DFT results

Q: What does PBEsol give for SrCa5P3At3 (Cm, no. 8) (under an applied pressure of 4.5 GPa)?
A: The cell volume per atom is 28 A^3/atom.

Task: estimate the HSE06 result for the (110) facet of SnP2O6 (P2_1/c, no. 14) (O termination above O, P, 3 O, PO, SnO, PO and P, from the bulk band edges).
Answer: surface EA 2.5 eV

Task: estimate the r2SCAN result for Sr2Cu4Sn3Ge (P-4m2, no. 115).
Answer: formation enthalpy -0.3 eV per atom

As measured, SrClF (P4/nmm) has a volume of 19.74 Å³/atom (diffraction).
Task: estimate the r2SCAN result for matlockite-type SrClF (P4/nmm).
Answer: cell volume per atom 20 A^3/atom